Calculated properties

When LiLa2FeO6 in R-3 is calculated with r2SCAN+U, the crystallographic density D_x is 6.43 g/cm3 and the energy relative to competing phases is -30 meV per atom. We ran GGA-PBEsol on half-Heusler LiInGe in F-43m and found that its mean atomic volume is 20.7 Å^3/atom. When AlB2-type ZrB2 in P6/mmm is calculated with GGA-PBEsol, the ρλ along the c-axis is 24.61 10⁻¹⁶ Ω m². When SrNH in Pnma is calculated with HSE, the calculated minimum vertical gap between the valence and conduction bands is 3.04 eV. We ran PBEsol+DMFT at 600 K, paramagnetic on BaMnO4 in P2_12_12_1 (double counting: following, kelvin: 600) and found that its calculated energy gap of the paramagnetic state from dynamical mean-field theory is 0.0 eV, its effective mass enhancement from dynamical mean-field theory is 1.7, its Sommerfeld coefficient γ per formula unit from DMFT is 42.1 mJ/(mol K²), its largest PM-state long-lived site magnetic moment along one axis calculated with DMFT is 0.9 Bohr magnetons and its largest DMFT instantaneous local moment m_inst along the spin quantisation axis is 1.89 Bohr magnetons. When α-Hf is calculated with PW91 (remark: doubtful), the ⟨v_F⟩ is 3.565 10⁵ m/s. We ran r²SCAN on SrGaF in Cmcm and found that its net magnetization is 0.00 μB/atom. When SiSn in P6_3mc (biaxial ε_∥ = +0.75%, (0001) plane) is calculated with PBE0, the calculated smallest valence-to-conduction band gap at the same k-point is 1.373 eV. When MoHfC2 in P-3m1 is calculated with GGA-PBEsol, the crystallographic density D_x is 10.66 g/cm3, the average nearest-neighbor distance is 2.245 Å, the a-axis lattice constant is 3.125 Å, the c lattice constant is 5.498 Å and the average of the 6 shortest interatomic distances from the Hf site is 2.316 Å. We ran GGA-PBE on Eu2AsBr in R-3m and found that its largest atomic magnetic moment is 6.79 Bohr magnetons, its magnetization is 1.33 T, its absolute DOS spin polarization at E_F is 96 % and its FM stabilisation energy against the most favourable competing order is 6 meV per magnetic atom. When TlBi2O4Br in P4/mmm is calculated with r2SCANh, the mean atomic volume is 17.3 Å^3/atom. When AgPb in P4/mmm is calculated with TPSS (remark: doubtful: the cell and its end members may not have kept one structure), the enthalpy of mixing ΔH_mix with respect to pure Fm-3m lead and Fm-3m silver is 110.1 meV per atom. We ran LDA on AlGaPAs in Cm (remark: doubtful: it includes the strain energy of another functional's geometry) and found that its enthalpy of mixing ΔH_mix from the P3m1 end members Ga2PAs and Al2PAs is 6.458 meV per atom. We ran SevenNet-l3i5+D3(BJ) (machine-learned potential) on a 2D sheet of 3R-MoS2 (1 monolayer) and found that its energy of cleavage is 0.52 J m-2. We ran r2SCAN+rVV10 on CsNa2BeCl5 in I4/mcm and found that its formation energy per atom is -2.02 eV per atom. We ran GGA-PBEsol on cassiterite (SnO2) ((001) biaxial strain, ε_∥ = +1.5%, ε_⊥ = 0) and found that its harmonic mean of the directional hole effective masses is 1.462 m_e, its strain energy E_s is 5.972 meV per atom and its average in-plane stress (σ_xx + σ_yy)/2 (tensile > 0) is 5.275 GPa. When TlGeCl3 in P2_1/m is calculated with r2SCAN+rVV10, the crystallographic density D_x is 4.56 g/cm3, the energy relative to competing phases is -30 meV per atom and the E_coh is 3.17 eV per atom. We ran PET-OMAD-S (machine-learned potential) on VPd2 in Immm and found that its mean atomic volume is 13.8 Å^3/atom. In the lab, VPd2 (Immm) shows a volume of 14.18 Å³/atom (diffraction). We ran r²SCAN on K4NiGe4 in I-4 and found that its calculated electronic band gap is 0.17 eV. When Mg3NF3 in Pm-3m (biaxial ε_∥ = -1.2%, (111) plane) is calculated with GGA-PBEsol (remark: without LO-TO splitting), the highest optical phonon frequency at Γ is 604 cm^-1. When K2Si4O9 in C2 is calculated with r²SCAN (remark: without LO-TO splitting), the highest optical phonon frequency at Γ is 1237 cm^-1. Measurements on K2Si4O9 (P-1) find a highest zone-centre phonon of 1154 cm⁻¹ (powder, micro-Raman). When Nb3Ag in Pm-3m is calculated with GGA-PBEsol, the formation energy per atom is 0.23 eV per atom. We ran HSE on TlAgHgI4 in I-4 and found that its calculated electronic band gap is 2.98 eV. When Hf2V3Os in P6_3/mmc is calculated with r²SCAN, the crystallographic density D_x is 11.98 g/cm3, the energy relative to competing phases is 15 meV per atom, the E_coh is 6.18 eV per atom and the DOS at E_F is 0.60 per eV per atom. When Ca2Ir in I4/mcm is calculated with GGA-PBE, the crystallographic density D_x is 5.92 g/cm3, the E_coh is 4.01 eV per atom and the DOS at E_F is 0.58 per eV per atom. We ran r²SCAN on Lu2WO3F6 in P3c1 and found that its mean atomic volume is 17.1 Å^3/atom. We ran r²SCAN on SiAsCl in Pmn2_1 and found that its ε_∞ is 6.00. When chalcopyrite LiAlTe2 is calculated with a calculation of effective masses (r2SCAN on HSE06's structure, without spin-orbit coupling), the average effective mass of holes with the r²SCAN functional is 0.76 m_e, the DOS effective mass of electrons m_de is 0.47 m_e, the m*_e along the lightest axis is 0.39 m_e, the electron effective mass in the heaviest direction is 0.48 m_e, the splitting between the lowest and next conduction bands at the conduction band minimum is 0.41 eV and the DOS effective mass m_d* for holes is 0.78 m_e. When Ba2Mn2SnAs4 in Ibam is calculated with r²SCAN, the formation energy per atom is -0.84 eV per atom. We ran GGA-PBE on LiPt4Au2Cd in Pmmm (+2.4% biaxial strain in the (001) plane) and found that its mean atomic volume is 16.6 Å^3/atom. When post-aragonite CaCO3 in Pmmn is calculated with r2SCAN+rVV10, the calculated electronic band gap is 4.99 eV. When LiV3Au2H4 in P4/mmm is calculated with r²SCAN, the largest atomic magnetic moment is 1.51 Bohr magnetons, the magnetization is 0.00 T and the absolute DOS spin polarization at E_F is 0.0 %.